Compound  Symmetry  System  Functional  Remark  Result  experimental value
Sr2Pt4AgSi3  P-4m2  -  r2SCAN  -  colour CIELAB (L*) 78; colour CIELAB (a*) 2; colour CIELAB (b*) 6; colour CIELAB (C*) 6  -
CdMg<sub>3</sub>O<sub>4</sub>  P4/mmm  -  PBEsol  -  lowest optical phonon at the zone centre (negative if imaginary) 113.7 cm⁻¹  -
alpha-BeO  -  using the r²SCAN-relaxed structure  TASK  -  computed least direct gap 9.92 eV  band gap 10.6 eV (wurtzite)
AgGaSe<sub>2</sub>(110) [I-42d]/CdGeAs<sub>2</sub>(110) [I-42d] junction, fit 3  -  -  r²SCAN+rVV10 with HSE06 band edges  this method missed its lab check  valence offset (film less substrate) -0.71 eV; conduction offset (film less substrate) 0.23 eV  -
SnSi<sub>3</sub>O<sub>8</sub>  Pmmm  -  r2SCAN  -  formation energy -2.48 eV/atom  -
GaCuBaGe<sub>2</sub>  I-4m2  -  r2SCAN  -  mean Bader charge (Ba) 1.23 e; mean Bader charge (Cu) -0.12 e; mean Bader charge (Ga) 0.12 e; mean Bader charge (Ge) -0.61 e  -
SbAsSe<sub>3</sub>  Pnma  antisite selenium on the antimony sublattice, in the growth limit that most favours this defect  r²SCAN+rVV10 with HSE06 band edges  -  formation energy with Fermi level in mid gap 0.85 eV  -
NbCdO<sub>3</sub>F  P2<sub>1</sub>/m  -  r2SCAN  -  distance to the next valence band 0.00 eV  -
Ge/Al<sub>0.4375</sub>Ga<sub>0.5625</sub>As<sub>0.5</sub>P<sub>0.5</sub> heterostructure, strained to GaAs (110)  -  -  HSE06+SOC  -  hole barrier from the first layer into the second 1.03 eV; computed first layer's gap 0.711 eV; computed second layer's gap 1.98 eV  -
amorphous Ge<sub>26</sub>Se<sub>40</sub>Te<sub>34</sub>  -  -  r²SCAN with HSE06's shift  a learned potential made the glass  refractive index at 1550 nm 3.155  -
perovskite FeDyO<sub>3</sub>  -  -  r²SCAN+U  -  mean on site force constant (Dy) 224 N/m; mean on site force constant (Fe) 256 N/m; mean on site force constant (O) 182 N/m  -
W<sub>4</sub>Gd<sub>2</sub>O<sub>15</sub>  P2<sub>1</sub>/c  -  r2SCAN  -  shear modulus 28.1 GPa; Young's modulus 70.7 GPa; Poisson ratio 0.26; density 6.24 g/cm³; hydrostatic bulk modulus 45.5 GPa; universal anisotropy index 0.66  -